First-principles data

formula, symmetry, system, experimental value, method, result
monoclinic Hf2Al6Ge, C2/m, -, -, r²SCAN, energy above the convex hull 114 meV/atom; cohesive energy Ec 4.52 eV per atom; density of states at the Fermi level 0.43 per eV per atom; unrenormalized Sommerfeld coefficient γ0 9.18 mJ/(mol K²); density ρ 6.34 g/cm³; spin-orbit-corrected formation energy per atom -0.276 eV per atom
tetragonal BaTa2Nb2O6, P4/mmm, -, -, r²SCAN, energy above the convex hull 10 meV/atom; cohesive energy Ec 7.03 eV per atom; density of states at the Fermi level 0.18 per eV per atom; unrenormalized Sommerfeld coefficient γ0 4.6 mJ/(mol K²); density ρ 9.05 g/cm³; spin-orbit-corrected formation energy per atom -2.675 eV per atom
CuAu-ordered AlGaN2, P-4m2, -, -, PET-OMAD-S (machine-learned potential), mean coefficient of linear thermal expansion at T = 300 K 3.632 ppm/°C; macroscopic Grüneisen parameter at 300 K 0.811; isobaric heat capacity at 300 K 66.80 J/(mol K); standard entropy at 298.15 K 54.72 J/(mol K)
monoclinic Sr3Ag2As4, C2/m, -, -, r²SCAN+rVV10, energy above the convex hull 79 meV/atom; cohesive energy Ec 3.56 eV per atom; density of states at the Fermi level 0.11 per eV per atom; unrenormalized Sommerfeld coefficient γ0 2.34 mJ/(mol K²); density ρ 5.74 g/cm³
tetragonal Fe2AlS2, I4/mmm, cell parameters taken from Fe2TlS2, -, PBEsol+DMFT, electronic heat capacity coefficient 4.705 mJ/(mol K²)
triclinic RbH2TeCl8, P-1, -, -, r²SCAN+rVV10, energy above the convex hull 51 meV/atom; cohesive energy Ec 2.47 eV per atom; density of states at the Fermi level 0.31 per eV per atom; unrenormalized Sommerfeld coefficient γ0 8.6 mJ/(mol K²); density ρ 2.53 g/cm³; spin-orbit-corrected formation energy per atom -0.924 eV per atom
hexagonal ScS, P63/mmc, -, "ScS (Fm-3m): Sommerfeld coefficient 5.16 mJ/(mol K²) (below 9 K, from the specific heat, on a polycrystal)", r²SCAN with the coupling to phonons, "Sommerfeld coefficient γ (r2SCAN, SOC-corrected where applicable) 2.40 mJ/(mol K²)"
monoclinic Ba3Al10TiO20, C2/m, -, -, r²SCAN, phonon contribution to the entropy (T = 50 K) 37 J/(mol K); phonon contribution to the entropy (T = 100 K) 129 J/(mol K); phonon contribution to the entropy (T = 200 K) 350 J/(mol K); phonon contribution to the entropy (T = 298 K) 554 J/(mol K); phonon contribution to the entropy (T = 600 K) 1030 J/(mol K); phonon contribution to the entropy (T = 1000 K) 1435 J/(mol K)